Task: estimate the r2SCAN result for Ca3MnNi8 [R3m].
Answer: cell volume per atom 15 Å^3/atom

Q: What does r2SCAN+rVV10 give for LiGa2IBr6 [P21]?
A: The cell volume per atom is 34 Å^3/atom.

Q: What does r2SCAN give for Pt2SeBr2 [C2/c]?
A: The cell volume per atom is 25 Å^3/atom.

Task: estimate the HSE06+D3 result for RbPS2 [Imma].
Answer: cell volume per atom 27 Å^3/atom

Q: What does PBEsol give for GaAlSb2 [P-4m2]?
A: The θD from the mean sound velocity is 267.3 K.

Task: estimate the linear response in PBEsol result for LiCoSi [P4/nmm].
Answer: electron-phonon coupling constant 0.18

Q: What does r2SCAN give for YAP (yttrium orthoaluminate)?
A: The calculated density is 5.35 g/cm^3 and the energy of cohesion is 6.89 eV atom⁻¹.
In experiments on it, the density is 5.37 g/cm³ (perovskite, single crystal).

Task: estimate the MACE-MPA-0 (machine-learned potential) result for ordered Hf0.5Zr0.5SiO4 [I-4m2].
Answer: heat of formation -3.3 eV atom⁻¹

Q: What does vdW-DF-cx give for TiP-type zirconium monoarsenide [P63/mmc]?
A: The calculated energy band gap is 0.0 eV.
Experimentally, it has a band gap of 0 eV (metallic, no gap).

Task: estimate the r2SCAN result for PdBe3 [I4/mmm].
Answer: calculated density 5.60 g/cm^3, decomposition energy (negative if stable) 72 meV per atom and density of states at the Fermi level 0.21 per eV per atom

Q: What does PBEsol give for β-MgPd3 [Pm-3m]?
A: The EPC constant λ is 0.284 and the average distance an electron travels between collisions at room temperature is 12.13 nm.

Q: What does HSE (25% exact exchange in Si, 33% in Ge) defect energies with mass action give for Si:Ga (N_Ga = 10^18 cm⁻³, T_growth = 900 °C)?
A: The log₁₀ of the hole density in cm⁻³ is 17.85.

Q: What does r2SCAN give for Rb2Mn2Co2H13 [Cm]?
A: The calculated density is 3.78 g/cm^3 and the energy of cohesion is 2.61 eV atom⁻¹.

Task: estimate the PBEsol result for InSe: monolayer InSe with 2 O added and 1 Se removed, structure a2ad58.
Answer: energy difference ΔE with respect to the starting configuration -1.22 eV

Task: estimate the PBEsol result for CsCl-type LaZn [Pm-3m].
Answer: cell volume per atom 25 Å^3/atom
As measured, it has a volume of 26.37 Å³/atom (diffraction).

Q: What does r2SCAN give for Fe3Ni [R-3m]?
A: The largest site-resolved magnetic moment is 2.86 μ_B, the magnetisation μ0M is 2.29 T, the Fermi-level spin polarization magnitude is 49 % and the energy advantage of parallel spin alignment over the best alternative arrangement is 161 meV per magnetic atom.